First-principles data

Compound & Symmetry & Case & Method & Remark & Result & expt. \\
\hline
MgNaI$_{3}$ & No. 161 & temperature: 300 & Boltzmann equation in PET-MAD, on a structure that the potential relaxed and DFT didn't & - & MLIP-BTE average phonon linewidth normalized by frequency at 300 K 10.40 % & - \\
Co$_{3}$Mn$_{2}$Ge & No. 164 & - & r²SCAN & - & manganese 3d density of states at the Fermi energy per eV per manganese atom 0.51; cobalt 3d density of states at the Fermi energy per eV per cobalt atom 0.46; germanium 4s density of states at the Fermi energy per eV per germanium atom 0.021; germanium 4p density of states at the Fermi energy per eV per germanium atom 0.12 & - \\
BaTiO3 & Amm2 & - & revTPSS & doubtful & harmonic mean of the directional hole effective masses 1.154 m0 & - \\
double perovskite UNiSr$_{2}$O$_{6}$ & - & - & HSEsol & - & average volume per atom 13.1 Å³ per atom & - \\
TaNb2Ti2Mo & Cmmm & - & PBEsol & - & density of states within about 0.2 eV of the Fermi energy 1.487 states/eV per atom; modulus of rigidity (Hill average) 45.17 GPa; polycrystalline Young's modulus (Hill) 124.5 GPa; isotropic Poisson ratio (VRH) 0.378; isotropic aggregate V$_{P}$ 4.992 km s⁻¹; shear sound speed (polycrystalline) 2.215 km s⁻¹ & - \\
InCu$_{2}$YBa$_{2}$O$_{7}$ & No. 123 & - & r2SCAN+U & - & average volume per atom 14.2 Å³ per atom & - \\
L12-ordered Pt$_{3}$Co & - & ε$_{biax}$ = +3% in the (001) plane & r²SCAN & - & average volume per atom 14.9 Å³ per atom & unstrained Pt3Co (Pm-3m): volume 14.06 Å³/atom (diffraction) \\
U$_{2}$(C$_{2}$O$_{4}$)F$_{6}$·2H$_{2}$O & No. 15 & T = 300 K & r2SCAN+U & - & median group velocity of heat-carrying phonons along the direction of lowest thermal conductivity 1.7 km s⁻¹; median lifetime of phonons carrying heat along the worst-conducting direction 9.2 ps & - \\
Si2S3Se & P1 & P1 order & r2SCAN+D3(BJ) & - & calculated band-gap energy 2.82 eV & - \\
MnMg$_{6}$Se$_{8}$ & No. 225 & - & r²SCAN & - & Mn NQCC (absolute value) 0.124 MHz; highest NQR transition frequency for Mn 0.037 MHz & - \\
Ta$_{2}$CrSr$_{3}$O$_{9}$ & No. 164 & - & r2SCAN+U & - & net magnetization 0.12 T; degree of spin polarisation at the Fermi energy -100 % & - \\
Bi3FeO7 & P21 & - & r2SCAN+U and PBEsol+U & signs depend on the cell's orientation & piezoelectric stress coefficient e$_{14}$ 0.01 C/m2; piezoelectric stress coefficient e$_{16}$ -0.41 C/m2; piezoelectric stress coefficient e$_{21}$ -0.38 C/m2; piezoelectric stress coefficient e$_{22}$ -1.29 C/m2; piezoelectric stress coefficient e$_{23}$ -0.59 C/m2; piezoelectric stress coefficient e$_{25}$ 0.06 C/m2 & - \\